DFT results

When full-Heusler CrFe2Si (double counting: fixed, kelvin: 600) is calculated with PBEsol+DMFT at 600 K with a fixed double counting, paramagnetic, the PM-state E_gap (DMFT) is 0.0 eV, the DMFT quasiparticle mass enhancement m*/m_b is 2.6, the electronic specific heat coefficient γ per formula unit from dynamical mean-field theory is 68.9 mJ/(mol K²), the DMFT persistent local moment is 1.6 μB and the equal-time local moment from DMFT is 2.40 μB. When B2LaN3 [P-62m] is calculated with r²SCAN, the volume is 11.5 Å³/atom. We ran derived from G0W0 with the Bethe-Salpeter equation (from r2SCAN) on Cs2SrMgH6 (cesium strontium magnesium hydride) [Fm-3m] and found that its theoretical absolute deviation of the optical gap from 5.2 eV is 0.48 eV. When BNiO3 [R-3] is calculated with r2SCAN+U, the volume is 8.3 Å³/atom. When GaAlO3 (gallium aluminum oxide) [R-3] is calculated with r²SCAN, the theoretical density is 5.30 g/cm^3, the energy above the convex hull of competing phases is 13 meV per atom and the cohesive energy per atom is 5.68 eV per atom. We ran AIREBO (force field) on diamond (C) ((001) plane strained biaxially by +1%) and found that its volume is 5.7 Å³/atom. In experiments on unstrained C (Fd-3m), the volume is 5.67 Å³/atom (diffraction). When TiOCl2 [C2/m] is calculated with r2SCAN+rVV10, the volume is 19.1 Å³/atom. We ran GGA-PBE on YPd2Cd3 intermetallic [P6/mmm] and found that its theoretical density is 8.39 g/cm^3, its energy above the convex hull of competing phases is 70 meV per atom, its cohesive energy per atom is 2.75 eV per atom and its total DOS at the Fermi energy is 0.62 per eV per atom.